r²SCAN+rVV10 gives orthorhombic CdGaSbTe in Pca2<sub>1</sub> (temperature: 300) a lattice thermal conductivity κ<sub>L</sub> in the c direction at 300 K from the phonon BTE with the r2SCAN functional of 4.60 W m⁻¹ K⁻¹.
Experiment gives LaAlO3 (R-3c) a thermal conductivity of 11.5 W/(m K) (295 K, dc heated bar). DFT (r2SCAN) gives rhombohedral lanthanum aluminate in R-3c (temperature: 300) a lattice thermal conductivity κ<sub>L</sub> in the c direction at 300 K from the phonon BTE with the r2SCAN functional of 11.24 W m⁻¹ K⁻¹.
r²SCAN+rVV10 gives IrSiSe in P21/c (temperature: 300, grain: 20) a lattice thermal conductivity κ<sub>L</sub> in the c direction at 300 K from the phonon BTE with the r2SCAN functional of 27.42 W m⁻¹ K⁻¹.
DFT (r2SCAN) gives cubic K<sub>2</sub>LiGaF<sub>6</sub> in Fm-3m (temperature: 300) a lattice thermal conductivity κ<sub>L</sub> in the c direction at 300 K from the phonon BTE with the r2SCAN functional of 2.35 W m⁻¹ K⁻¹.
DFT (r2SCAN) gives rhombohedral Al<sub>4</sub>Si<sub>4</sub>C<sub>7</sub> in R-3m (temperature: 300) a lattice thermal conductivity κ<sub>L</sub> in the c direction at 300 K from the phonon BTE with the r2SCAN functional of 45.03 W m⁻¹ K⁻¹.